Scandium has an atomic electron affinity of 0.18 eV.

Titanium's atomic electron affinity is 0.076 eV.

What is the atomic electron affinity of vanadium? It is 0.53 eV.

The element chromium has an atomic electron affinity of 0.68 eV.

Manganese has no positive atomic electron affinity: its atomic anion is unbound.

The element iron has an atomic electron affinity of 0.15 eV.

The atomic electron affinity of the cobalt atom is 0.66 eV.

Tables give the atomic electron affinity of nickel as 1.16 eV.

The atomic electron affinity of copper is 1.24 eV.

Zinc has no positive atomic electron affinity: its atomic anion is unbound.